According to DFT (LDA), the zirconium nickel silicide ZrNiSi2 (Pmn2_1) has a mean atomic volume of 13.8 Å³ per atom. At the PBEsol with the coupling to phonons level, RaAuH2 (I4/mcm) shows a linear specific heat coefficient of 5.06 mJ/(mol K²). At the DFT-HSE06 level, Sr2NF (R-3m) shows a calculated minimum direct band gap of 2.77 eV. At the rev-vdW-DF2 level, the bismuth fluoride BiF3 (P6_3cm) shows a mean atomic volume of 13.2 Å³ per atom. In experiments on BiF3 (Fm-3m), the volume is 12.10 Å³/atom (295 K, diffraction).